First-principles data

MnVO4 (P-1) by r2SCAN+U -> cell volume per atom 10.2 Å3/atom
tetragonal YB₂C₂ (P4/mbm, no. 127) by PET-OMAD-S (machine-learned potential) -> formation energy from the elements -0.50 eV atom⁻¹
cubic TlCl (Fm3̄m, no. 225) by TASK -> directionally averaged hole effective mass (harmonic mean) 0.542 mₑ; vs measured: TlCl (phase not stated): hole mass 0.98 m_e (transverse, polaron mass, 100 ellipsoid, at 5 K or lower, cyclotron resonance)
LaIr2Sn2 (P4/nmm) by r2SCAN -> formation energy from the elements -0.68 eV atom⁻¹
Sr4Fe3MoO12 (P4/mmm) by r2SCAN+U -> theoretical density 5.55 g/cm^3, formation energy with respect to competing phases 8 meV/atom
orthorhombic GaSeBr (Pnnm, no. 58), start: r²SCAN by GW (G0W0 from r2SCAN) -> calculated Eg 3.91 eV
auricupride (AuCu₃) by PBEsol -> cell volume per atom 12.8 Å3/atom; vs measured: volume 13.08 Å³/atom (diffraction)
double perovskite Sr₂YRuO₆ by r2SCAN -> max. atomic moment 1.60 Bohr magnetons, μ_0M_s 0.00 T, E(lowest non-FM order) − E(FM) -36 meV per magnetic atom; vs measured: ordered moment 1.85 μB (powder, for Ru, 4.2 K, neutron diffraction)
tetragonal KNbN₂ (I4̄2d, no. 122) by the Bethe-Salpeter equation (on r2SCAN's bands) -> Bethe-Salpeter binding energy Eb of the first singlet exciton 0.303 eV, energy separation from S1 to the first bright excitonic state 0.000 meV, E(first non-dark singlet) − E(S1) 0.000 meV, total oscillator strength of the lowest bright exciton 3.59 per nm³, oscillator strength of the first bright exciton along its strongest polarization direction 5.4 per nm³, exciton singlet–triplet splitting 55.8 meV
monoclinic Rb₂NbCl₄F₂ (C2/m, no. 12) by r2SCAN+rVV10 -> theoretical density 3.24 g/cm^3, formation energy with respect to competing phases -12 meV/atom, cohesive energy Ec 4.18 eV atom⁻¹
trigonal Tl₁₂V₄As₂O₂₁ (P3̄1m, no. 162) by r2SCAN -> cell volume per atom 18.2 Å3/atom
Ag2SO4 (Fddd) by LDA -> formation energy from the elements -1.06 eV atom⁻¹; vs measured: formation enthalpy -716 kJ/mol (298.15 K, evaluated thermochemical table)
cubic FrLiS (P2₁3, no. 198) by r2SCAN -> theoretical density 5.15 g/cm^3, formation energy with respect to competing phases 40 meV/atom
Zr2Mo2CN (I-4m2) by MACE-MPA-0 (machine-learned potential) -> lowest zone-center optical phonon frequency (negative if imaginary) -153.7 cm-1
cubic ordered InAs₀.₇₅P₀.₂₅ (P4̄3m, no. 215) by MACE-MPA-0 (machine-learned potential) -> polycrystalline shear modulus in the Voigt-Reuss-Hill approximation 22.53 GPa, E_Hill 59.68 GPa, E_mix (ref. InAs and InP, both F4̄3m) -0.410 meV/atom, Poisson's ratio from the Hill-averaged bulk and shear moduli 0.325, HV (empirical estimate) 3.401 GPa, longitudinal wave velocity of the polycrystalline aggregate 4.110 km/s
YNiSb (F-43m), at 3 GPa by PET-MAD-S 1.6 (machine-learned potential) -> mean phonon thermal conductivity κph at a temperature of 300 K 8.691 W m-1 K-1, direction-averaged lattice contribution to the thermal conductivity at room temperature with every element isotopically pure 8.918 W m-1 K-1; vs measured: YNiSb (F-43m) at ambient pressure: thermal conductivity 2.3 W/(m K) (300 K, lattice part)
tetragonal PbCu₂O₄ (I4₁/a, no. 88) by r2SCAN -> formation energy from the elements -0.85 eV atom⁻¹
hexagonal Rb₃HgF₅ (P6₃/mcm, no. 193) by HSE06 -> calculated Eg 3.74 eV
trigonal RaMg₂Cl₆ (P3̄1m, no. 162) by r2SCAN+rVV10 -> theoretical density 3.23 g/cm^3, cohesive energy Ec 3.90 eV atom⁻¹
fluorite-type SrCl₂ by PET-OMAD-S (machine-learned potential) -> polycrystalline shear modulus in the Voigt-Reuss-Hill approximation 14.50 GPa, E_Hill 38.43 GPa, elastic constant C11 70.65 GPa, elastic constant C12 19.53 GPa, elastic constant C44 9.74 GPa, highest zone-center phonon frequency of the computed cell 203.2 cm-1; vs measured: shear modulus 14.69 GPa (fluorite, 300 K, Hill average from single-crystal constants, resonance), C11 68 GPa (fluorite, single crystal, 300 K, ultrasonic), C12 17.3 GPa (195 K, ultrasonic pulse echo), C44 9.72 GPa
hcp Cd (P6₃/mmc, no. 194) by r2SCAN (remark: doubtful) -> Fermi velocity averaged over the Fermi surface 14.46 10⁵ m/s
monoclinic TlInTe₅ (C2, no. 5) by PBE+D3(BJ) (remark: doubtful: the gap is so narrow that the bands may be inverted) -> electron band mass 0.20 mₑ
orthorhombic LiSrPo₃ (Cmcm, no. 63) by r2SCAN -> formation energy from the elements -0.98 eV atom⁻¹
LiMoB4 (P6/mmm) by r2SCAN -> net spin moment 0.00 μB per atom